Values from experiment

NaSbCO2F3 (C2/c, Z = 8, diffraction) by measurement -> unit cell volume 884 Å³
HoH3O3 (P63/m, Z = 2, diffraction) by measurement -> unit cell volume 121 Å³
AgNO3 (R3c, hexagonal axes, Z = 6, diffraction structure determination) by measurement -> unit cell volume 382 Å³
K2ZnCu3P3O12F (P21/m, Z = 2, 293 K, diffraction) by measurement -> unit cell volume 556 Å³
MoSi2 (tetragonal MoSi2-type, I4/mmm, 6 atoms per cell, powder X-ray diffraction) by measurement -> unit cell volume 81 Å³
Ho5Sb3 (D8_8, P63/mcm, Z = 2) by measurement -> unit cell volume 423 Å³
C2H3ON (P21/c, 28 atoms per cell, 120 K, diffraction) by measurement -> unit cell volume 230 Å³
C3H7O2N (P212121, 52 atoms per cell, 60 K, diffraction) by measurement -> unit cell volume 423 Å³
Sr2NbAlO6 (Fm-3m, 40 atoms per cell, 295 K, X-ray powder diffraction) by measurement -> unit cell volume 471 Å³
LaBi2ClO4 (P4/mmm, Z = 1, X-ray and neutron powder diffraction) by measurement -> unit cell volume 143 Å³
NaFeO2 (alpha, layered rhombohedral, R-3m, hexagonal axes, Z = 3, 298 K, hexagonal setting, powder neutron diffraction) by measurement -> unit cell volume 128 Å³
Co2AlO4 (alloy, Fd-3m, Z = 8, powder XRD) by measurement -> unit cell volume 531 Å³
C3H3O4N2 (P-1, 48 atoms per cell, 200 K, diffraction) by measurement -> unit cell volume 434 Å³
Ba5Li2W3O15 (P63mc, Z = 2, diffraction) by measurement -> unit cell volume 682 Å³
C9H4N2SeTe (P-1, Z = 2, 296 K, diffraction) by measurement -> unit cell volume 464 Å³
La7Ni3 (P63mc, Z = 2, diffraction) by measurement -> unit cell volume 577 Å³
EuHg2 (P6/mmm, Z = 1, diffraction) by measurement -> unit cell volume 79 Å³
C8H12ClNO2 (Cc, Z = 4, 293 K, diffraction) by measurement -> unit cell volume 973 Å³
Hg2Cl2 (D3_1 type, I4/mmm, Z = 2) by measurement -> unit cell volume 218 Å³
Ge (Fd-3m, 8 atoms per cell, single crystal, 300 K) by measurement -> unit cell volume 180 Å³
PuAs (NaCl type, Fm-3m, Z = 4, X-ray diffraction) by measurement -> unit cell volume 201 Å³
Hg6Sb5Br7 (Pa-3, Z = 4, diffraction) by measurement -> unit cell volume 2190 Å³
Fe (Im-3m, 2 atoms per cell, 10 K, diffraction) by measurement -> unit cell volume 23 Å³
BaSr2Mn2Si4O14 (C2, Z = 2, diffraction) by measurement -> unit cell volume 582 Å³